Crystal & Symmetry & System & Functional & Remark & Result & experiment \\
\hline
kotoite-type Mg$_3$(BO$_3$)$_2$ & - & - & r2SCANh & - & ε$_s$ 7.0 & static permittivity 7.2 (powder, microwave dielectric measurement) \\
Zr$_2$RhIrGe$_2$ & Pmc2$_1$ & - & r2SCAN meta-GGA & - & E$_{form}$ -0.99 eV per atom & - \\
Mn$_3$Zn$_7$ & C2/m & - & r2SCAN meta-GGA & - & ρλ along the worst axis 13.5 ×10⁻¹⁶ Ω m²; spin polarisation of the current 66 % & - \\
VCo$_5$ & Cmmm & - & r2SCAN meta-GGA & - & elastic shear modulus 105 GPa; elastic modulus (E) 265 GPa; Poisson's ratio σ 0.26; D$_{calc}$ 8.66 g/cm³; K 186 GPa; universal anisotropy factor A$_U$ 1.6 & - \\
LiAgF$_2$ & C2/m & - & HSE06 hybrid DFT & - & calculated energy band gap 3.36 eV & - \\
Sr3V0.5Ti1.5O7 & I4/mmm & random alloy & r2SCAN+U & - & mixing enthalpy ΔH$_{mix}$ -3.1 meV/atom; regular-solution interaction parameter -0.100 eV per shared site; D$_{calc}$ 5.08 g/cm³; departure of the cell volume from Vegard's law (positive if larger) 0.0 % & - \\
Li$_2$BaU$_2$S$_7$ & I4/mmm & - & r2SCAN shifted to the HSE06 gap & - & calculated absorption onset energy minus bandgap 0.12 eV; threshold energy for direct absorption of 10 per micrometer 2.24 eV; α at 589 nm (direct transitions only) 0.55 per μm; theoretical maximum power conversion efficiency of a 0.5 μm thick solar cell from direct absorption 19.6 % & - \\
Li$_3$NdSe$_3$ & R$\bar{3}$ & - & r2SCAN meta-GGA & 4f levels left out & energy above the convex hull 14 meV/atom; D$_{calc}$ 4.08 g/cm³ & - \\
La$_6$MoO$_{12}$ & R$\bar{3}$ & neutral O vacancy, 18f site at (0.04, 0.18, 0.89), O-rich conditions & r2SCAN meta-GGA & - & unrelaxed formation energy E$_f$ 5.70 eV; net magnetic moment change Δμ 2 μ_B & - \\
Sr$_4$Bi$_2$O & P2$_1$/m & electrons as charge carriers & HSE06 with spin–orbit coupling & - & S (300 K, doping 1e+18 cm⁻³) -152 uV/K; S (300 K, doping 1e+19 cm⁻³) -60 uV/K; S (300 K, doping 1e+20 cm⁻³) -28 uV/K & - \\
TiV2O4 & Fd-3m & at 600 K & r2SCAN+U & - & κ$_L$ 13 W m⁻¹ K⁻¹; isotope-pure lattice thermal conductivity (LTC) 13 W m⁻¹ K⁻¹; κ$_{ph}$ with boundary scattering for 100 nm grains 8.6 W m⁻¹ K⁻¹; thermal diffusivity of the lattice 3.7 mm²/s; heat capacity at constant volume (C$_v$) 3.47 MJ/(m³ K); heat-capacity-weighted anharmonic phonon linewidth as a percentage of frequency 1.7 & - \\
Cu$_2$TiSn & P6$_3$/mmc & - & r2SCAN meta-GGA & - & absolute value of eQV_zz/h at the titanium nucleus 0.670 MHz; maximum titanium nuclear quadrupole resonance (NQR) frequency 0.144 MHz; electric field gradient (EFG) V$_{zz}$ at tin nuclei 4.61 ×10²¹ V/m²; asymmetry parameter of the electric field gradient at Sn 0.00 & - \\